langasite-type La3Ga5SnO14, Al(Sn)
functional: HSE06 hybrid DFT
remark: By its imaginary polar vibration the perfect crystal would distort at 0 K, and these numbers are for the undistorted form
transition level above valence band (+2/-1): 1.15 eV
transition level below conduction band (+2/-1): 4.02 eV

RuPb2 (I4/mcm), pressurized to 3 GPa
functional: HSE06 hybrid DFT
remark: without LO-TO splitting
highest zone-center phonon: 200 cm-1

Sr2ZrSnO6 (Fm-3m)
functional: r2SCAN meta-GGA
shear modulus: 97.4 GPa
Young's modulus: 245 GPa
Poisson ratio: 0.26
density: 5.79 g/cm³
hydrostatic bulk modulus: 168 GPa
universal anisotropy index: 0.15

alpha′-digallium trisulfide (Cc), P(S), 4a (0.36, 0.41, 0.12)
functional: r2SCAN with HSE06 band edges
zero phonon line (electron capture at charge 0): 2.09 eV
relaxation energy (electron capture at charge 0): 0.59 eV
mean phonon energy (electron capture at charge 0): 27 meV
lower bound on the Huang Rhys factor (electron capture at charge 0): 22.2
classical barrier to nonradiative capture (electron capture at charge 0): 0.95 eV
emission peak if radiative (electron capture at charge 0): 1.50 eV

ScMgPd (P-62m)
functional: r2SCAN meta-GGA
remark: metallic, and in good metals electrons carry most of the heat
bulk over shear modulus: 5.19
longitudinal sound speed: 4.62 km/s
transverse sound speed: 1.81 km/s
mean sound speed: 2.05 km/s
Debye temperature: 228 K
minimum lattice thermal conductivity: 0.64 W/(m K)

a-La0.2Al0.2O0.6, Ta(La), site-to-site average
functional: HSE06 hybrid DFT
remark: this method failed its lab check; a learned potential made the glass
transition level above valence band (+2/+1): 3.94 eV
transition level below conduction band (+2/+1): 1.32 eV
transition level above valence band (+1/0): 4.28 eV
transition level below conduction band (+1/0): 0.98 eV
transition level above valence band (0/-1): 4.65 eV
transition level below conduction band (0/-1): 0.62 eV

Na2PbUF8 (Pmmm)
functional: r2SCAN+U
largest spin moment within a sphere: 1.68 μB

Heusler Ru2TaGa (Fm-3m)
functional: r2SCAN meta-GGA
sunlight absorbed by an opaque piece: 49 %
daylight through a 10 nm film: 16 %
mean interband ε2 from 800 to 2500 nm: 9.5

Cs3CoI5 (Pnma)
functional: r2SCAN+U+rVV10
Neel temperature: 3.0 K
mean field temperature: 5.0 K
Curie Weiss temperature: -5.0 K
magnon bandwidth: 0.87 meV

Sc2Hf3N4 (P-3m1)
functional: r2SCAN meta-GGA
rms displacement at 298 K (Sc, c): 0.054 Å
rms displacement at 298 K (Sc, perpendicular to c): 0.055 Å
rms displacement at 298 K (Hf, c): 0.054 Å
rms displacement at 298 K (Hf, perpendicular to c): 0.052 Å
rms displacement at 298 K (N, c): 0.061 Å
rms displacement at 298 K (N, perpendicular to c): 0.060 Å

MgHfGa6 (P4/mmm)
functional: HSE06 hybrid DFT
density of states within about 0.2 eV of the Fermi level: 0.329 states/eV per atom

CdHg3S3Te (R3m)
functional: GGA-PBEsol
lowest optical phonon at the zone centre (negative if imaginary): 12.47 cm⁻¹

tetragonal gadolinium dicarbide
functional: B3LYP
lattice constant a: 3.788 Å
lattice constant c: 6.286 Å
observed: a = 3.718, c = 6.275 Å (diffraction)

PS2 (C2/m), at the lattice parameters of AsS2
functional: HSE06+D3
computed band gap: 1.37 eV

Y2NiCu2 (C2/m)
functional: r2SCAN meta-GGA
plasma frequency: 3.35 eV
rms Fermi velocity: 3.79 ×10⁵ m/s
resistivity times mean free path: 17.6 ×10⁻¹⁶ Ω m²
lowest plasma frequency: 2.92 eV
highest plasma frequency: 3.88 eV
resistivity times mean free path along best axis: 13.7 ×10⁻¹⁶ Ω m²

RuAsTe (P21/c), N on Te's site, in the growth that favours it most
functional: r2SCAN with HSE06 band edges
formation energy with Fermi level at valence band top (charge +3): 2.64 eV
formation energy with Fermi level at valence band top (charge +2): 3.23 eV
formation energy with Fermi level at valence band top (charge +1): 3.89 eV
formation energy with Fermi level at valence band top (charge 0): 4.96 eV
formation energy with Fermi level at valence band top (charge -1): 5.75 eV